Within an estimate of Ce³⁺'s light (r²SCAN+U ΔSCF and a learned potential's force constants, scaled to measurement), RbLuO2 (space group No. 166) is found to have an estimated Ce³⁺ 5d→4f emission energy of 1.80 eV.

La3Al5O12 garnet was studied in an estimate of Ce³⁺'s light (r²SCAN+U ΔSCF and a learned potential's force constants, scaled to measurement), where its estimated Ce³⁺ 5d→4f emission energy equals 1.99 eV.

CaMgMo2O8 (space group No. 12) was studied in an estimate of Ce³⁺'s light (r²SCAN+U ΔSCF and a learned potential's force constants, scaled to measurement), where its estimated Ce³⁺ 5d→4f emission energy equals 2.53 eV.

YAlO3 (space group No. 62) was studied in an estimate of Ce³⁺'s light (r²SCAN+U ΔSCF and a learned potential's force constants, scaled to measurement), where its estimated Ce³⁺ 5d→4f emission energy equals 3.96 eV.

La6Sc4GaAl4BO24 (space group I-4c2) was studied in an estimate of Ce³⁺'s light (r²SCAN+U ΔSCF and a learned potential's force constants, scaled to measurement), where its estimated Ce³⁺ 5d→4f emission energy equals 1.57 eV.

Within an estimate of Ce³⁺'s light (r²SCAN+U ΔSCF and a learned potential's force constants, scaled to measurement), KBa2O(PO4) (space group No. 140) is found to have an estimated Ce³⁺ 5d→4f emission energy of 2.06 eV.